Formula, Symmetry, System, experimental value, Theory, Surface ionization energy [eV]
monoclinic strontium metagermanate (SrGeO3), No. 14, "(1 0 0) surface, top layer O, then Sr, from the bulk band edges", -, DFT (r2SCAN), 5.23
zinc-blende CdTe, F-43m, (110) surface, surface ionisation energy 5.8 eV ((110) face), r2SCAN+rVV10, 5.52
orthorhombic BiAuNa2, No. 63, "(1 0 0) surface, top layer Na, then AuBi, from the bulk band edges", -, hybrid DFT (HSE06), 2.57
orthorhombic Al4GaN5, No. 36, (5 1 0) surface, -, DFT (r2SCAN), 5.79